crystal; symmetry; system; method; volume [Å³/atom]; observed
strontium calcium palladium oxide (SrCa2PdO5); Immm, No. 71; -; DFT-r2SCAN; 13.4; -
NiAs-type AlAs; P63/mmc, No. 194; -1% uniaxial strain along [0001]; DFT-HSE06; 17.9; unstrained AlAs (F-43m): volume 22.67 Å³/atom (diffraction)
magnesium manganese tantalum nitride (Mg3MnTa3N8); R-3m, No. 166; -; DFT-r2SCAN; 10.7; -
intermetallic Ba2Au5Ga2; P4/mmm, No. 123; -; DFT-r2SCAN; 24.5; -
AgSn2(PO4)3; R-3c, No. 167; -; DFT-r2SCAN; 13.6; -
yttrium ruthenium oxide (Y2Ru2O7); Fd-3m, No. 227; -0.5% uniaxial strain along [001]; DFT-r2SCAN; 11.9; -
barium magnesium cadmium germanide (Ba2MgCd3Ge4); C222, No. 21; -; DFT (LDA); 23.3; -
magnesium zinc oxide (MgZnO2); P-4m2, No. 115; -; DFT-r2SCAN; 11.8; -
niobium boride (NbB4); P63/mmc, No. 194; -; TM; 8.6; -
intermetallic MoAl2Cu; Pmmm, No. 47; -; DFT-PBEsol; 14.0; -
YMg2Cu9; P63/mmc; -; DFT-r2SCAN; 14.2; -
Zr3P2; Pnma; -; DFT-r2SCAN; 18.8; -